Simulation summary

* Sr3La3Sc3Ge2SiO18 (P3), pH: 7: a Pourbaix diagram (r2SCAN, with tabulated energies of ions and oxides) Pourbaix decomposition energy at pH 7 and 1.23 V 0.19 eV per atom, dissolved plus gaseous atom fraction on an O- and H-free basis (pH = 7, E = 1.23 V) 50 %, volume ratio of oxygen-containing solid products to the parent phase at pH 7 and 1.23 V 0.5
* rhombohedral cadmium metastannate, pH: 7: a Pourbaix diagram (r2SCAN, with tabulated energies of ions and oxides) Pourbaix decomposition energy at pH 7 and 1.23 V 0.06 eV per atom, dissolved plus gaseous atom fraction on an O- and H-free basis (pH = 7, E = 1.23 V) 50 %, volume ratio of oxygen-containing solid products to the parent phase at pH 7 and 1.23 V 0.6